Computed values

MoB-type tungsten monoboride by r²SCAN+D3 => bulk elastic modulus 370 GPa [observed: bulk modulus 381 GPa (powder, radial X-ray diffraction in a diamond anvil cell to 36 GPa)]